DFT results

compound	symmetry	theory	remark	result	expt.
K₄LiNp₃O₁₂	Im3̄m	DFT (r2SCAN)	-	energy above hull 3 meV/atom; cohesive energy 5.32 eV/atom; density 5.77 g/cm³; formation energy with spin-orbit coupling -2.751 eV/atom	-
CaCoP2O7	P21/c	r2SCAN+U	-	energy above hull 0.0 meV/atom; density 3.43 g/cm³	-
CuF₂Se₆	P1̄	r2SCAN+rVV10	-	energy above hull 111 meV/atom; cohesive energy 2.96 eV/atom; density 4.81 g/cm³	-
CdH₄KLi	P6₃	DFT (r2SCAN)	-	energy above hull 35 meV/atom; cohesive energy 2.05 eV/atom; density 2.40 g/cm³	-
Se₂Te	C2/m	r2SCAN+rVV10	-	energy above hull 58 meV/atom; cohesive energy 2.59 eV/atom; density 4.92 g/cm³; formation energy with spin-orbit coupling 0.044 eV/atom	-
LiS₂Sb	C2/c	DFT (r2SCAN)	-	energy above hull 15 meV/atom; cohesive energy 3.28 eV/atom; density 3.71 g/cm³; formation energy with spin-orbit coupling -0.766 eV/atom	-
Ag2(NH3)4SO4	P-421c	r2SCAN+rVV10	-	energy above hull 43 meV/atom; cohesive energy 3.60 eV/atom; density 2.89 g/cm³	density = 2.7695 g/cm³ (single crystal, 293 K)
NaNiAl3Cl12	P21/c	r2SCAN+U+rVV10	-	energy above hull 26 meV/atom; density 2.17 g/cm³	-
FeHP2O7	P21/c	r2SCAN+U	-	energy above hull 0.0 meV/atom; density 3.07 g/cm³	-
BiBr₆Rb₂Tl	P2₁/c	r2SCAN+rVV10	-	energy above hull 18 meV/atom; cohesive energy 2.89 eV/atom; density 4.74 g/cm³; formation energy with spin-orbit coupling -1.289 eV/atom	-
Er₂Na₃TbTe₆	C2/m	r2SCAN+rVV10	4f levels left out	energy above hull 0.0 meV/atom; density 5.98 g/cm³; formation energy with spin-orbit coupling -1.545 eV/atom	-
Ba₂O₁₃Ti₆	C2/m	r2SCAN+U	One compound that might be among its lowest competing phases, BaTi7O14 (from the Materials Project, space group P-1, with 88 atoms in its primitive cell), went uncalculated, so the energy above the hull may be too low	energy above hull 0.0 meV/atom	-